Calculated properties

Ba₂Sn₂Bi (Cmmm, No. 65) by r2SCAN+rVV10 => elastic constant C11 71.1 GPa, elastic constant C12 25.1 GPa, elastic constant C13 19.8 GPa, elastic constant C22 84.8 GPa, elastic constant C23 13.3 GPa, elastic constant C33 53.5 GPa
Sr₂Pt₄InAs₃ (P4̄m2, No. 115) by r2SCAN meta-GGA => calculated Eg (with SOC) 0.00 eV
Ta₂CAs (P6₃/mmc, No. 194) by r2SCAN meta-GGA => As 4p electron count per atom (filled states) 3.7, band center ε_4p − EF of occupied As states -4.47 eV
Ba₂TaO₄ (I4/mmm, No. 139) by r2SCAN meta-GGA => rms Fermi velocity √⟨v_F²⟩ 0.50 ×10⁶ m/s, ħω_ln 24 meV, α²F(ω)/ω-weighted RMS phonon energy 36 meV, electron-phonon coupling constant λ times mean square phonon energy 470 meV², λ-weighted median phonon energy 28 meV, highest phonon energy ħω_max 83 meV
Zn₃BeSe₄ (I4̄2m, No. 121), V_{Zn} center, site 2a at 0 0 0 by r2SCAN with HSE06 band edges => spectral width of the emission at T = 300 K (e⁻ capture, initial q = -1) 0.34 eV
AlGaN₂(101̄0)–TaPd₂ interface by r2SCAN with HSE06 band edges (remark: this method failed its lab check) => n-type Schottky barrier 1.69 eV, p-type Schottky barrier 2.49 eV
NbWSe3Te (P3m1) by DFT-LDA => DOS within ~0.2 eV of EF 0.732 states/eV per atom
Sc₂HfFe₉ (R3̄m, No. 166) by r2SCAN meta-GGA => elastic constant C11 240 GPa, elastic constant C12 82.9 GPa, elastic constant C13 78.1 GPa, elastic constant C33 259 GPa, elastic constant C44 67.3 GPa, elastic constant C14 7.7 GPa
Si2ON2 (Cmc21), Rh on Si's site by r2SCAN with HSE06 band edges => number of unpaired electrons per defect of charge +1 0.00, number of unpaired electrons per defect of charge 0 1, number of unpaired electrons per defect of charge -1 0.00, number of unpaired electrons per defect of charge -2 1, number of unpaired electrons per defect of charge -3 2
Na2NbCl2Br4 (C2/m) by SevenNet-0 (machine-learned potential) => formation energy per atom -1.4 eV atom⁻¹
palladium disulfide (001) with a rhenium(0001) overlayer by r2SCAN+rVV10 with HSE06 band edges (remark: this method failed a lab check: a barrier's change between two metals on one substrate) => n-type Schottky barrier 0.53 eV, p-type Schottky barrier 0.37 eV
AgZnF₃ (Pm3̄m, No. 221) by r2SCAN meta-GGA => volume per atom 13 Å³/atom [experiment: volume 11.77 Å³/atom (diffraction)]
KTl₂TcBr₈ (P2/m, No. 10) by r2SCAN+rVV10 => volume magnetization μ0M 0.061 T, spin polarization ratio at the Fermi level 77 %
Co7O8 (P1) by r2SCAN+U => bulk modulus 103 GPa
Ba₂ZnGe₂O₇ (P4̄2₁m, No. 113), Ni_{Zn} center by r2SCAN with HSE06 band edges => number of unpaired electrons per defect of charge +2 2, number of unpaired electrons per defect of charge +1 3, number of unpaired electrons per defect of charge 0 2, number of unpaired electrons per defect of charge -1 1
Ba₄Ta₂O₉(0001) with a silver(100) overlayer by r2SCAN+rVV10 with HSE06 band edges (remark: this method failed a lab check: a barrier's change between two metals on one substrate) => n-type Schottky barrier 4.65 eV, p-type Schottky barrier 0.95 eV